Calculated properties

1. La5Sn4 (space group C2/m, no. 12): DFT (r2SCAN) mean net atomic charge of La from Bader analysis 1.21 e, mean net atomic charge of Sn from Bader analysis -1.51 e
2. W2Mo5 (space group I4/mmm, no. 139): hybrid DFT (HSE06) theoretical energy gap 0.00 eV
3. Ca2YRuO6 (space group Pc, no. 7): DFT (r2SCAN) bulk modulus B 144 GPa
4. CuCoO2 delafossite, T/K = 600: r²SCAN+U median heat-carrier MFP 47 nm, median heat-carrier speed 4.2 km s⁻¹, median τ of heat-carrying phonons 9.7 ps
5. Ba3Mn2Ge4O14 (space group C2, no. 5): r²SCAN+U mean-field ordering temperature 137 K, Weiss temperature θ_W 137 K, magnon energy bandwidth 38 meV
6. ThSi2-type BaGe2 (space group I41/amd): BLYP a-axis length 4.948 Å, c-axis lattice parameter 15.219 Å [experiment: a = 4.755, c = 14.731 Å (diffraction)]
7. Ag3Al7(110) (space group C2/m, no. 12), 5.8 Å thick film: HSEsol (remark: doubtful: it includes the strain energy of another functional's geometry) surface energy per unit area 0.87 J/m^2
8. Cs2Rb3F6 (space group C2/m, no. 12): DFT (r2SCAN) theoretical energy gap 0.00 eV
9. Hf2Ti2C3 (space group C2/m, no. 12): MACE-MPA-0 (machine-learned potential) cell volume per atom 13.0 Å3/atom
10. HgSbP (space group Cm): DFT (r2SCAN) average DOS within approximately ±0.2 eV of the Fermi level 0.076 states/eV per atom
11. SnCd3SeTe3 (space group R3m, no. 160): SCAN+rVV10 (remark: doubtful: it includes the strain energy of another functional's geometry) formation energy from the elements -0.34 eV atom⁻¹
12. CaAuBi (space group F-43m, no. 216), free holes: HSE06 + SOC thermoelectric power (TEP) at room temperature with doping of 1e+18 per cubic centimetre -41 μV/K, thermoelectric power (TEP) at room temperature with doping of 1e+19 per cubic centimetre -42 μV/K, thermoelectric power (TEP) at room temperature with doping of 1e+20 per cubic centimetre -44 μV/K, thermoelectric power (TEP) at room temperature with doping of 1e+21 per cubic centimetre 11 μV/K
13. MgPd2As (space group Cmcm, no. 63): DFT (r2SCAN) shortest Pd–As distance 2.52 Å, shortest Mg–Pd distance 2.81 Å
14. Zr4PdAg3 (space group P4/mmm, no. 123): DFT (PBEsol) frequency of the lowest Γ-point optical mode (negative values denote imaginary frequencies) 53.66 cm-1, ρ_ph(300 K) in the ab plane 22.52 μΩ-cm, ρ_c (phonon-limited, 300 K) 37.72 μΩ-cm, electron-phonon coupling constant λ 0.742, electron mean free path at room temperature 3.469 nm
15. Au3Ag3Al2(10-10) (space group P-62m, no. 189), 18.8 Å thick film: DFT (PBEsol) E_vac − E_F 4.68 eV
16. Ti2FeAl (space group P4/mmm): DFT (r2SCAN) shortest Ti–Fe distance 2.60 Å, shortest Ti–Al distance 2.77 Å
17. δ-NbN(100) on top of LiPb(10-11): r²SCAN+rVV10 interface separation energy 1.24 J/m^2, d_min (film–substrate) 1.89 Å, contact potential difference Φ(NbN) − Φ(LiPb) 0.0805 eV
18. BaNiF4 (space group Cmc21): r²SCAN+rVV10 Ni spin moment 1.68 Bohr magnetons [experiment: ordered moment 1.96 μB (orthorhombic, for Ni, 4.2 K)]
19. La2RuN3 (space group Immm), neutral N vacancy (next to 2 Ru), 30-atom cell, from the pure elements: hybrid DFT (HSE06) (remark: doubtful: it includes the strain energy of another functional's geometry) formation enthalpy 0.65 eV
20. WMg6 (space group Fm-3m, no. 225): DFT (PBEsol) formation energy from the elements 0.36 eV atom⁻¹
21. ScPSe2S2 (space group P-1): r²SCAN and r²SCAN+rVV10 highest polar LO phonon frequency 551 cm-1
22. Rh5Si3 (space group Pbam, no. 55): DFT (r2SCAN) average energy of a set of vacancies 1.06 eV
23. Ba6Bi2Te3O18 (space group Immm, no. 71): DFT (r2SCAN) Te 5s PDOS per atom integrated over occupied states 0.7, band center ε_5s − E_VBM of occupied Te states -9.50 eV, Te 5p PDOS per atom integrated over occupied states 1.3, band center ε_5p − E_VBM of occupied Te states -5.44 eV, O 2p PDOS per atom integrated over occupied states 5.2, band center ε_2p − E_VBM of occupied O states -2.52 eV
24. Fm-3m TiN(100) on Fm-3m Pt(100): r²SCAN+rVV10 interface separation energy 3.08 J/m^2, d_min (film–substrate) 2.35 Å, contact potential difference Φ(TiN) − Φ(Pt) -3.05 eV
25. Ba2SnF8 (space group C2/m), (110) surface, ending in F over Ba, from the bulk band edges: DFT (r2SCAN) surface electron affinity (EA) 2.02 eV
26. ZrNiSi2 (space group P4mm, no. 99): r²SCAN+rVV10 formation energy from the elements -0.52 eV atom⁻¹
27. V2OF5 (space group P1, no. 1): r²SCAN+U mean V Bader volume 7.3 Å^3, mean O Bader volume 14.9 Å^3, mean F Bader volume 14.1 Å^3
28. Ba2Au2Sn(010) (space group Immm, no. 71), 6.4 Å thick film: DFT (r2SCAN) surface electron affinity (EA) 2.67 eV
29. NaBiHgF6 (space group P3, no. 143): DFT (r2SCAN) mean net atomic charge of Na from Bader analysis 0.91 e, mean net atomic charge of Bi from Bader analysis 2.28 e, mean net atomic charge of Hg from Bader analysis 1.38 e, mean net atomic charge of F from Bader analysis -0.76 e
30. Sn5As4P (space group I4/mmm): DFT (r2SCAN) electronic DOS at the Fermi energy 0.31 per eV per atom
31. Cs3CeU2S6 (space group C2/m): r²SCAN+rVV10 formation energy from the elements -1.88 eV atom⁻¹
32. La2Pd4Cu3 (space group Cmce, no. 64): DFT (r2SCAN) mean La Bader volume 20.5 Å^3, mean Pd Bader volume 19.6 Å^3, mean Cu Bader volume 14.1 Å^3